First-principles data

MACE-MPA-0 (machine-learned potential) gives orthorhombic Na2CuSbS4 (Amm2) (ε_biax = +1.5% in the (001) plane) (remark: doubtful: it relaxed to a cell whose proportions differ from the given one's by over 8%) an energy relative to the unstrained cell of 1.034 meV/atom and a mean in-plane stress, positive in tension of 0.454 GPa.

r²SCAN + spin-orbit coupling gives YMgCo2Ni2 (Imm2) a spin magnetisation of 0.46 T.

DFT-LDA predicts that cubic NiAl7 (Fm-3m) (keeping the TiAl7 lattice) has a largest spin moment on one atom of 0.000 μB.

hybrid DFT (HSE06) predicts that the C–Cu complex (C_{As}–Cu_{Ga}) in ZB GaAs has a binding energy (positive if they attract) (C_As(-1) + Cu_Ga(0) → C_As–Cu_Ga(-1)) of -0.38 eV, a binding energy (positive if they attract) (C_As(-1) + Cu_Ga(-1) → C_As–Cu_Ga(-2)) of -0.55 eV and a binding energy (positive if they attract) (C_As(-1) + Cu_Ga(-2) → C_As–Cu_Ga(-3)) of -0.87 eV.

DFT (r2SCAN) predicts that a (110) slab of cubic K3SbS4 (I-43m) has a surface ionization energy of 4.24 eV.

DFT (r2SCAN) predicts that Co2Si (Pnma) has a volume of 10.4 Å³ per atom. Measurements on Co2Si (Pnma) find a volume of 10.89 Å³/atom (diffraction).

r²SCAN+rVV10 gives orthorhombic Ba2TaAs3 (Cmcm) a volume of 28.2 Å³ per atom.

r²SCAN + spin-orbit coupling gives electrons in the conduction band of monoclinic Pb4TiO6 (Cc) a Seebeck coefficient at 300 K (doping 1e+18 per cm³) of -570 μV/K, a Seebeck coefficient at 300 K (doping 1e+19 per cm³) of -373 μV/K and a Seebeck coefficient at 300 K (doping 1e+20 per cm³) of -183 μV/K.

DFT (PBEsol) gives RuIr3 (P4/mmm) a density of states within about 0.2 eV of the Fermi level of 0.900 states/eV per atom and a mean Fermi velocity of 6.414 10⁵ m/s.

PET-OMAD-S (machine-learned potential) gives orthorhombic HfNbWAl9 (Fmm2) a lowest optical phonon at the zone centre (negative if imaginary) of 66.12 cm⁻¹.

hybrid DFT (HSE06) gives orthorhombic Na4Au2PBi (Amm2) a calculated smallest direct gap of 0.715 eV.

r²SCAN+rVV10 predicts that triclinic C8H22Al2F2N2O8P2 (P-1) has a mean Bader charge (F) of -0.89 e.

DFT (r2SCAN) gives Mg3Ni2Ga3 (Cmcm) a colour CIELAB (L*) of 82, a colour CIELAB (a*) of 4, a colour CIELAB (b*) of 7 and a colour CIELAB (C*) of 8.

r²SCAN with HSE06 band edges gives the H interstitial in monoclinic Cs3Y(PO4)2 (P2_1) (growth conditions most conducive to defect formation) a formation energy with Fermi level in mid gap of 1.08 eV.

r²SCAN+rVV10 predicts that rhombohedral PaHIBr (R3m) has a volume of 25.3 Å³ per atom.

r²SCAN+U gives beta-NaFeO2 an electron mass (along c) of 8.7 m_e, an electron mass (along b) of 21 m_e and an electron mass (along a) of 32 m_e.

DFT (r2SCAN) predicts that monoclinic Gd2W3O12 has an electron mass (at 18° from [10−1]) of 1.6 m_e, an electron mass (along b) of 2.3 m_e and an electron mass (at 6° from [101]) of 3.7 m_e.

DFT (PBEsol) predicts that rhombohedral Ba2BiSbO6 (R-3) has a lowest optical phonon at the zone centre (negative if imaginary) of 19.86 cm⁻¹.

hybrid DFT (HSE06) predicts that the Sc-for-Al or Sc-for-Ga substitution at the heterointerface of Al0.25Ga0.75N on (0001)-oriented GaN (impurity sheet density 2.85×10¹⁴ cm⁻²) has an energy relative to the main interface site (in place of Ga, in the interior of GaN) of 0.03 eV, an energy relative to the main interface site (in place of Ga, in the first atomic layer of GaN) of 0.03 eV, an energy relative to the main interface site (in place of Ga, in the second atomic layer of Al0.25Ga0.75N) of 0.00 eV and an energy relative to the main interface site (in place of Ga, in the interior of Al0.25Ga0.75N) of -0.03 eV.

DFT (r2SCAN) gives monoclinic La2Au2In3 (C2/m) a resistivity times mean free path along worst axis of 21.2 ×10⁻¹⁶ Ω m².

DFT (r2SCAN) gives LaBiO4 (C2/c) an elastic constant (C11) of 233 GPa, an elastic constant (C12) of 68.6 GPa, an elastic constant (C13) of 109 GPa, an elastic constant (C22) of 166 GPa, an elastic constant (C23) of 86.5 GPa and an elastic constant (C33) of 191 GPa.

DFT (r2SCAN) predicts that trigonal TaMo3Ga2C2 (P3m1) has a shear modulus of 102 GPa, a Young's modulus of 262 GPa, a Poisson ratio of 0.28, a density of 9.72 g/cm³, a hydrostatic bulk modulus of 201 GPa and a universal anisotropy index of 0.89.

DFT (r2SCAN) predicts that Zr10CrSb5 (I422) has a largest spin moment within a sphere of 3.09 μB.

r²SCAN+rVV10 with HSE06 band edges gives the rhombohedral KLaS2(0001)/rhombohedral RbSmS2(0001) heterojunction, coincidence cell 2 (remark: 4f levels left out) a valence offset (film less substrate) of -0.210 eV and a conduction offset (film less substrate) of 0.146 eV.